trigonal Ga$_3$AlPAs$_3$ [P3m1], (10$\bar{1}$0)-plane biaxial strain: -1% by GW (G₀W₀@PBEsol) => computed bandgap energy 1.51 eV
tetragonal La$_4$Pd$_5$In [P4/mmm] by HSE => computed bandgap energy 0.00 eV
LaTi2Zn [P4mm] by N12 => computed bandgap energy 0.00 eV
rhombohedral AgVO$_3$ [R$\bar{3}$] by HSE => computed bandgap energy 2.68 eV
apatite-type Pb$_5$V$_3$O$_{12}$Cl by HSE => computed bandgap energy 3.89 eV [experiment: band gap = 2.99 eV (powder, diffuse reflectance)]
tetragonal Na$_2$MgSbBr [P4/nmm] by HSE06 with spin-orbit coupling => computed bandgap energy 1.48 eV
tetragonal NiPd$_5$As [P4/mmm] by r²SCAN => computed bandgap energy 0.00 eV
trigonal InCuTiCl$_6$ [P312] by HSE => computed bandgap energy 0.96 eV